Calculated properties

Compound & Space group & Case & Theory & Electronic heat capacity coefficient [mJ/(mol K²)] & experiment \\
\hline
ZrPd$_2$In intermetallic & #123 & (110) facet, 4.8 Å thick & PBEsol+DMFT & 7.532 & - \\
VPSe & Immm & - & PBEsol+DMFT & 11.121 & - \\
PdCoO$_2$ delafossite & - & +1.5% shear, axes [1-100] and [0001] & PBEsol+DMFT & 1.444 & unstrained PdCoO2 (R-3m): Sommerfeld coefficient 1.28 mJ/(mol K²) \\
nickel silicide NiSi & #129 & in the PdSi lattice & PBEsol+DMFT & 2.112 & unstrained NiSi (Pnma): Sommerfeld coefficient 1.73 mJ/(mol K²) \\
LaNiGa$_3$ intermetallic & #107 & - & PBEsol+DMFT & 5.680 & - \\
Ta$_2$TiNb$_3$ intermetallic & #166 & - & PBEsol+DMFT & 15.768 & - \\
Ni$_2$Pt intermetallic & #164 & in the Ir$_2$Pt lattice & PBEsol+DMFT & 81.60 & - \\
Ni3Pd & I4/mmm & - & PBEsol+DMFT & 92.36 & - \\
NiAlSb & F-43m & - & PBEsol+DMFT & 2.115 & - \\
Ni$_2$Co$_4$PdPt intermetallic & #6 & - & PBEsol+DMFT & 115.60 & - \\
yttrium niobium boride YNb$_2$B$_6$ & #191 & - & PBEsol+DMFT & 5.319 & - \\
Hf2PdAg & P4/mmm & - & PBEsol+DMFT & 10.176 & - \\
IrRh$_2$Ga$_3$ intermetallic & #123 & - & PBEsol+DMFT & 5.226 & - \\
Ir2PtMn & Pmmm & on the lattice of Co2PtMn & PBEsol+DMFT & 11.580 & - \\
magnesium titanium oxide MgTi$_2$O$_4$ & #63 & - & PBEsol+DMFT & 9.107 & - \\
ordered NbS$_{0.5}$Se$_{0.5}$Te & P3m1 & - & PBEsol+DMFT & 10.845 & - \\
FeMn2S4 & C2/m & - & PBEsol+DMFT & 78.61 & - \\
PtNi$_3$ intermetallic & #139 & (100) facet, 3.6 Å thick & PBEsol+DMFT & 177.08 & - \\
Ti$_2$AuZn intermetallic & #139 & - & PBEsol+DMFT & 14.136 & - \\
TiCo$_8$ intermetallic & #139 & (110) facet, 10.5 Å thick & PBEsol+DMFT & 184.23 & - \\
ruthenium oxide RuO$_2$ & #12 & - & PBEsol+DMFT & 7.125 & RuO2 (P42/mnm): Sommerfeld coefficient 5.13 mJ/(mol K²) (from 1.1 to 10 K, from the heat capacity, on a single crystal) \\
scandium iridium cobalt germanide ScIrCoGe & #216 & in the ScIrCoSn lattice & PBEsol+DMFT & 55.12 & - \\
tungsten molybdenum germanide WMo$_2$Ge$_6$ & #69 & (100) facet, 4.7 Å thick & PBEsol+DMFT & 15.984 & - \\
MoCu$_5$ intermetallic & #155 & - & PBEsol+DMFT & 38.616 & - \\
CrIr2 & Fmmm & - & PBEsol+DMFT & 7.803 & - \\
manganese aluminum germanide MnAl$_2$Ge & #194 & - & PBEsol+DMFT & 5.464 & - \\
Ni5GaSe2 & I4/mmm & sheet, 1 layer & PBEsol+DMFT & 12.080 & - \\
Co$_3$Ga$_2$Sn$_2$ intermetallic & #12 & - & PBEsol+DMFT & 22.008 & - \\
cobalt phosphide Co$_3$P & #82 & - & PBEsol+DMFT & 40.76 & - \\
ZrPdPtTl & F-43m & - & PBEsol+DMFT & 5.716 & - \\
VHfCN & #119 & - & PBEsol+DMFT & 6.084 & - \\
molybdenum germanide MoGe$_2$ & #70 & - & PBEsol+DMFT & 0.903 & - \\